DFT results

r²SCAN+D4 run on AuI (P4_2/ncm, tetragonal) finished: bulk modulus B_0 = 14 GPa; vs observed: bulk modulus = 18.1 GPa (295 K, synchrotron powder XRD in a diamond-anvil cell to 3.3 GPa)
HSE06 hybrid DFT run on Ca2MnO3 (Immm, orthorhombic) finished: bulk modulus B_0 = 127 GPa